Simulation summary

According to DFT (r2SCAN), CaO3Zr (space group R3c, no. 161) (temperature: 300) has a relative weight of four-phonon processes in the scattering of heat-conducting phonons at 300 K (r2SCAN Boltzmann transport) of 5 % and a thermal-conductivity-weighted median phonon mean free path at 300 K from r2SCAN BTE calculations of 44.9 nm.
At the DFT (PBEsol) level, rock-salt CsH shows an average volume per atom of 30.7 Å^3/atom. In experiments on it, the volume is 32.40 Å³/atom (diffraction).
At the DFT (r2SCAN) level, NOP (space group P222_1, no. 17) shows an average volume per atom of 12.6 Å^3/atom.
At the DFT (PBEsol) level, B2Co2Th (space group I4/mmm, no. 139) shows a density ρ of 10.05 g/cm^3 and a DOS at the Fermi level of 0.34 per eV per atom.
At the DFT (r2SCAN) level, GdMg6Pt3 (space group P-6m2, no. 187) shows a density ρ of 7.26 g/cm^3, a cohesive energy E_c of 3.75 eV per atom and a DOS at the Fermi level of 0.351 per eV per atom.
According to DFT (r2SCAN), Bi2LuY (space group R-3m, no. 166) has an average volume per atom of 30.7 Å^3/atom.
According to DFT (PBEsol), epsilon-FeSi (space group P213) (at 4 GPa) has a bulk elastic modulus of 259 GPa. Measurements on FeSi (P213) at ambient pressure find a bulk modulus of 168.9 GPa (ultrasonic interferometry with synchrotron X-rays).
According to DFT (r2SCAN), LiBiZrF8 (space group I-4) has an average volume per atom of 13.3 Å^3/atom.